{"compound": "MnPtO₄", "space_group": "No. 65", "method": "HSE06", "maximum magnitude of the atomic-sphere moment μ(Mn) [μB]": 2.64}
{"compound": "TlNdMo₂O₈", "space_group": "No. 126", "method": "r²SCAN", "minimum molybdenum–oxygen bond distance d_min [Å]": 1.77, "minimum neodymium–oxygen bond distance d_min [Å]": 2.46, "minimum thallium–oxygen bond distance d_min [Å]": 3.02}
{"compound": "C₂₈H₂₈Br₂N₂O₁₂", "space_group": "No. 2", "method": "r²SCAN+rVV10", "⟨V_Bader⟩(C) [Å3]": 9.5, "⟨V_Bader⟩(H) [Å3]": 4.1, "⟨V_Bader⟩(O) [Å3]": 18.0, "⟨V_Bader⟩(N) [Å3]": 12.8, "⟨V_Bader⟩(Br) [Å3]": 33.0}
{"compound": "MnBr₂", "space_group": "No. 147", "method": "r²SCANh", "calculated E_gap [eV]": 3.85, "expt.": "MnBr2 (P-3m1): band gap 5.1 eV (film, 2 layers, 1.7 K, scanning tunnelling spectroscopy)"}
{"compound": "TaNi₇", "space_group": "No. 139", "system": "constrained to the TaPd₇ lattice", "method": "mBEEF", "DOS within ~0.2 eV of E_F [states/eV per atom]": 0.852, "degree of spin polarisation around E_F [%]": -53.59, "highest spin moment of any atom [μB]": 1.003}
{"compound": "TiNF", "space_group": "Pmmn", "method": "HSE06", "calculated minimum vertical gap between the valence and conduction bands [eV]": 1.71, "bandgap calculated with spin–orbit coupling (SOC) [eV]": 1.71}
{"compound": "IrCo₃", "space_group": "No. 44", "method": "PBEsol", "a-axis lattice constant [Å]": 2.573, "b-axis lattice constant [Å]": 8.139, "c-axis lattice parameter [Å]": 4.387, "ρ [g/cc]": 13.34, "⟨d_NN⟩ [Å]": 2.498, "minimum first-shell distance around Co [Å]": 2.495}
{"compound": "NiAs-type AlAs", "space_group": "No. 194", "system": "[0001] axis strained uniaxially by +1%", "method": "BEEF-vdW", "lowest zone-center optical phonon frequency (negative if imaginary) [cm-1]": 149.9}
{"compound": "chalcopyrite CuGaSe₂", "method": "HSE06", "K_0 [GPa]": 65, "expt.": "bulk modulus 71 GPa (chalcopyrite)"}
{"compound": "film of ZnO (101̄0) [P6₃mc] on Si₂N₂O (110) [Cmc2₁]", "method": "r²SCAN+rVV10 with HSE06 band edges", "valence-band edge of ZnO above that of Si₂N₂O [eV]": 0.434, "conduction-band edge of ZnO above that of Si₂N₂O [eV]": -3.70}
{"compound": "Ca₂Mg(BO₃)₂", "space_group": "No. 12", "method": "r²SCAN", "energy above the hull (EAH) [meV per atom]": 7, "E_coh per atom [eV atom⁻¹]": 6.26, "ρ [g/cc]": 3.24}
{"compound": "CrSeS", "space_group": "No. 11", "method": "r²SCAN", "Curie transition temperature [K]": 526, "mean-field estimate of the ordering temperature [K]": 667, "Curie–Weiss temperature [K]": 667, "magnon energy bandwidth [meV]": 198}